compound; symmetry; system; method; remark; result; measured
LaIrGa; P-62m; -; DFT-r2SCAN; -; "bare Drude plasma energy 2.98 eV; smallest principal value of unscreened ħω_p 2.86 eV; lowest plasmon excitation energy 14.04 eV; solar absorptivity of the opaque material 42 %; VLT (10 nm film) 24 %; hyperbolic spectral bandwidth Δ(ħω) 0.00 eV"; -
hexagonal Pd6Sn4Sr; P-6m2; -; DFT-r2SCAN; -; "electric field gradient V_zz at Sr -1.78 ×10²¹ V/m²; EFG asymmetry parameter η at the Sr site 0.00; magnitude of the Sr quadrupole coupling constant 13.1 MHz; highest-frequency Sr NQR line 2.18 MHz"; -
TiVO4; Cm; at 300 K; r2SCAN+U; -; "phonon frequency below which 50% of the heat is carried 99 cm⁻¹; phonon frequency below which 90% of the heat is carried 278 cm⁻¹"; -
BaCuMnSe3; Cmcm; -; DFT-r2SCAN; -; "selenium 4p occupation number per atom 5.1; band center ε_4p − E_F of occupied Se states -2.80 eV"; -
EuCu5; P6/mmm; -; DFT-r2SCAN; -; "electric field gradient V_zz at Eu 10.7 ×10²¹ V/m²; EFG asymmetry parameter η at the Eu site 0.00; magnitude of the Eu quadrupole coupling constant 234 MHz; highest-frequency Eu NQR line 70.2 MHz"; -
monoclinic AsCaCrO5; C2/c; -; r2SCAN+U; -; "vibrational contribution to the free energy at 50 K 74 meV per atom; vibrational contribution to the free energy at 100 K 73 meV per atom; vibrational contribution to the free energy at 200 K 65 meV per atom; vibrational contribution to the free energy at 298 K 50 meV per atom; vibrational contribution to the free energy at 600 K -30 meV per atom; vibrational contribution to the free energy at 1000 K -190 meV per atom"; -
tetragonal Ag2AlInTe4; I-4; -; perturbation theory (r2SCAN); -; AMSET input high-frequency relative permittivity 8.5; -
orthorhombic BaNi2Si2; Cmcm; -; DFT-r2SCAN; -; "C44 44.4 GPa; C55 13.9 GPa; C66 82.3 GPa"; -
triclinic C8H17ClF2N3O2P; P-1; -; r2SCAN+rVV10; -; "effective mass of electrons at an angle of 13° to the crystallographic a axis 20 m₀; electron effective mass at 13° from the normal to the ab plane 32 m₀"; -
tetragonal AsNbO5; P4/n; N_O, site 8g at 0.05 0.7 0.77, in the growth that favours it most; r2SCAN with HSE06 band edges; further charges may be stable; "defect formation energy at the valence band maximum (q = +3) -1.85 eV; defect formation energy at the valence band maximum (q = +2) 0.24 eV; defect formation energy at the valence band maximum (q = +1) 3.16 eV; defect formation energy at the valence band maximum (q = 0) 4.31 eV; defect formation energy at the valence band maximum (q = -1) 6.55 eV"; -
monoclinic As2O9Zn4; P21/c; Zn_i, in the growth that favours it most; r2SCAN with HSE06 band edges; further charges may be stable; formation energy with the Fermi level at midgap 0.11 eV; -
monoclinic CaFeLaNiO6; Pc; -; r2SCAN+U; -; B_0 165 GPa; -
orthorhombic BaCaPb; Pnma; -; DFT-r2SCAN; -; max. polar LO freq. 165 cm⁻¹; -
monoclinic BiRh2Sb; P21/c; -; DFT-r2SCAN; -; resistivity × MFP, worst axis 22.3 ×10⁻¹⁶ Ω m²; -
orthorhombic BaN8OSi6; Imm2; -; DFT-r2SCAN; -; "E_hull 0.0 meV per atom; atomization energy per atom 5.99 eV per atom; crystallographic density D_x 3.77 g/cm^3"; -
ThSe2Cl2; C2/m; -1.5% biaxial strain in the (001) plane; rVV10; without LO-TO splitting; highest optical phonon frequency at Γ 266 cm⁻¹; -
HfMo2Se2Te4; P3m1; -; DFT (LDA); -; calculated band gap E_g 0.00 eV; -
monoclinic phosphorus(V) nitride; P2/c; -; the learned potential PET-MAD, at its own relaxed structure and not DFT's; -; "equilibrium volume predicted by a machine-learned interatomic potential 11.35 Å3/atom; formation energy from a machine learning potential at its own optimized geometries -0.248 eV per atom; MLIP energy above competing phases (MLIP-relaxed structures) 158 meV per atom"; "P3N5 (Imm2): volume 9.25 Å³/atom (diffraction); P3N5 (phase not stated): formation enthalpy -298 kJ/mol"
Rb2SnZn2Te4; C2/m; (010) surface, 4.4 Å film; DFT-PBEsol; -; specific surface energy 0.25 J/m^2; -
hexagonal CoGaSc; P-62m; -; DFT-r2SCAN; metallic, and in good metals electrons carry most of the heat; "Pugh's ratio B/G 2.29; longitudinal sound velocity 5.23 km/s; shear-wave speed c_s 2.75 km/s; average sound velocity 3.07 km/s; T_Debye 368 K; minimum lattice thermal conductivity 0.96 W/m·K"; -
Ru2Ni4CoCu; C222; -; DFT-PBEsol; -; "average DOS within approximately ±0.2 eV of the Fermi level 1.442 states/eV per atom; Hill shear modulus 114.8 GPa; Young's modulus (Voigt–Reuss–Hill average) 300.1 GPa; Poisson's ratio (Voigt–Reuss–Hill average) 0.307; polycrystalline longitudinal elastic wave velocity v_l 6.305 km/s; transverse wave speed c_T in a polycrystalline solid 3.325 km/s"; -
tetragonal InV2; I4/mmm; -; r2SCAN+rVV10; -; volume 16.1 Å3/atom; -
trigonal F6Hg3U; P-31m; -; r2SCAN+rVV10; -; "hyperbolic spectral bandwidth Δ(ħω) 3.30 eV; ⟨ε_2^inter⟩ (800–2500 nm) 0.62"; -
orthorhombic calcium manganese oxide; Pnma; at 600 K; r2SCAN+U; -; "phonon frequency below which 50% of the heat is carried 99 cm⁻¹; phonon frequency below which 90% of the heat is carried 322 cm⁻¹"; -